Calculated properties

Calculations on Ba3Pd4Ag2 in C2/m, #12 with DFT-r2SCAN yield a nearest-neighbour bond length d(Pd–Ag) of 2.72 angstrom and a nearest-neighbour bond length d(Ba–Pd) of 3.01 angstrom.
Calculations on AgCuZrS3 in Cmcm, #63 with DFT-r2SCAN (remark: elastically unstable) yield a theoretical density of 5.33 g/cc.
Calculations on the BAs (111)B [F-43m]/TiO2 (110) [P4_2/mnm] interface with r2SCAN+rVV10 yield a work per unit area to separate the interface into two free surfaces of 1.14 J/m², a d_min (film–substrate) of 1.46 angstrom and an interfacial dipole of 0.25 eV.
With DFT-r2SCAN, we obtain for calcio-olivine (dicalcium silicate) a theoretical density of 2.98 g/cc, a formation energy ΔEcp relative to the most competing phases of -24 meV atom⁻¹ and an E_coh of 6.21 eV per atom. In experiments on it, the density is 2.96 g/cm³ (γ, powder, X-ray diffraction).
With r2SCAN with spin–orbit coupling, we obtain for FeAsP in P2_1/c, #14 (remark: The undoped crystal's own electrons and holes change the coefficient by 10 μV/K or more up to 10¹⁹ per cm³ at 600 K and up to 10²⁰ at 900 K, and the second set's often at heavier doping and lower temperature too. Those values, of which some even have their sign reversed, hang on the gap, and on giving electrons and holes the same relaxation time. r2SCAN usually makes a gap too narrow) an intrinsic Seebeck coefficient at 300 K with DOS scattering of -744 μV/K, an intrinsic Seebeck coefficient at 600 K with DOS scattering of -432 μV/K and an intrinsic Seebeck coefficient at 900 K with DOS scattering of -310 μV/K.
With DFT-r2SCAN, we obtain for LaYV2O8 in I-4m2, #119 a temperature coefficient of the conduction band edge at 300 K (fixed lattice) of -0.17 meV/K, a zero-point shift ΔE_CBM excluding lattice expansion of -193 meV and a fixed-lattice ΔE_CBM(300 K) of -216 meV.
With DFT-r2SCAN, we obtain for K3Si(NO3)F6 in P63/mmc a main component Vzz of the EFG tensor at O of 21.8 ×10²¹ V/m², an oxygen electric field gradient (EFG) asymmetry parameter of 0.82, an absolute value of the nuclear quadrupole coupling constant of oxygen of 13.5 MHz, a frequency of the uppermost O NQR line of 3.68 MHz, a main component Vzz of the EFG tensor at F of 10.6 ×10²¹ V/m² and a fluorine electric field gradient (EFG) asymmetry parameter of 0.00.
With r2SCAN+rVV10, we obtain for Cs4TeSe in P4/mmm, #123 an ab-plane effective electron mass of 0.36 mₑ and an electron mass parallel to the c-axis of 0.34 mₑ.
Calculations on CaHfTeO6 in P-31c with DFT-r2SCAN yield an absolute value of the nuclear quadrupole coupling constant of hafnium of 1784 MHz, a frequency of the uppermost Hf NQR line of 382 MHz, a main component Vzz of the EFG tensor at Te of 1.64 ×10²¹ V/m², a tellurium electric field gradient (EFG) asymmetry parameter of 0.00, a main component Vzz of the EFG tensor at O of 10.1 ×10²¹ V/m² and an oxygen electric field gradient (EFG) asymmetry parameter of 0.23.
With DFT-r2SCAN, we obtain for Ba3SiO in Imma, #74 (under an applied pressure of 6 GPa) a lattice parameter a of 7.271 angstrom, a cell length b of 10.30 angstrom, a cell length c of 7.346 angstrom, a theoretical density of 5.504 g/cc, a ⟨dNN⟩ of 2.729 angstrom and a shortest bond length from O to its first coordination sphere of 2.617 angstrom.
With r2SCAN+rVV10, we obtain for RbFe2Te3 in Cmcm a Bader partial charge averaged over Rb sites of 0.82 e, a Bader partial charge averaged over Fe sites of 0.62 e and a Bader partial charge averaged over Te sites of -0.69 e.
Calculations on CsIn2SbAs in Pmmn with r2SCAN+rVV10 yield a theoretical density of 5.50 g/cc, a formation energy ΔEcp relative to the most competing phases of 53 meV atom⁻¹, an E_coh of 2.80 eV per atom and a total density of states (TDOS) at EF of 0.15 per eV per atom.
Calculations on Y2ZrSb3 in I4/mmm, #139 with r2SCAN+rVV10 yield a real dielectric function ε1(633 nm) of 9.2 and an imaginary dielectric function ε2(633 nm) of 12.
With r2SCAN with spin–orbit coupling, we obtain for KSr2GaO4 in Cmcm a valence-band spin-splitting energy of 0.00 meV, a spin-splitting coefficient αVB of 0.00 eV Å, a magnitude of the conduction-band spin splitting of 0.00 meV and a coefficient α of the linear-in-k spin splitting in the conduction band of 0.00 eV Å.
Calculations on Fe3IrPt6 in P21/m with DFT-r2SCAN yield a PDOS(EF) of iron 3d orbitals per eV per atom of Fe of 0.77, a PDOS(EF) of iridium 5d orbitals per eV per atom of Ir of 1.26 and a PDOS(EF) of platinum 5d orbitals per eV per atom of Pt of 0.45.
Calculations on InF3 (01-12) [R-3c] on top of ZrO2 (210) [Pca2_1] with r2SCAN+rVV10 with HSE06 band edges yield a VBO (InF3 − ZrO2) of -2.93 eV and a CBO (InF3 − ZrO2) of -2.00 eV.
With DFT-r2SCAN, we obtain for Ba2Zn4InSn3 in P-4m2 a mean imaginary part of the interband dielectric function from 800 to 2500 nm of 21.
Calculations on TlTeH in P-1, #2 (+1.6% biaxial strain in (100), no Poisson relaxation) with rVV10 (remark: doubtful: the result may have an error that comes from the set-up or the analysis) yield a lowest zone-center optical phonon frequency (negative if imaginary) of -94.35 cm^-1.
Calculations on YCo2CP in Cmcm, #63 with DFT-r2SCAN yield an occupied P 3p band center relative to the Fermi level of -5.26 eV.
With r2SCAN+U, we obtain for Li6NiBr8 in Fm-3m a VB1–VB2 splitting in the spin channel of the VBM of 0.09 eV.
Calculations on Au8SnSb6 in P-1, #2 with DFT-r2SCAN yield a PDOS(EF) of gold 5d orbitals per eV per atom of Au of 0.089, a PDOS(EF) of tin 5s orbitals per eV per atom of Sn of 0.078, a PDOS(EF) of tin 5p orbitals per eV per atom of Sn of 0.42, a PDOS(EF) of antimony 5s orbitals per eV per atom of Sb of 0.044 and a PDOS(EF) of antimony 5p orbitals per eV per atom of Sb of 0.41.
With HSE06 with spin–orbit coupling, we obtain for holes in vacancy-ordered double perovskite cesium hafnium iodide a S (600 K, doping 1e+18 cm⁻³) of 716 μV/K, a S (600 K, doping 1e+19 cm⁻³) of 518 μV/K, a S (600 K, doping 1e+20 cm⁻³) of 323 μV/K and a S (600 K, doping 1e+21 cm⁻³) of 150 μV/K.
With DFT-r2SCAN, we obtain for K4Li2TiGe4O13 in P4nc, #104 a volume per atom of 14.4 Å3/atom. As measured, it has a volume of 14.52 Å³/atom (293 K, diffraction).
With evGW0@r2SCAN, we obtain for GaAl2B2P5 in R3m (on the lattice of GaAl2B2As5) a theoretical band gap of 1.71 eV.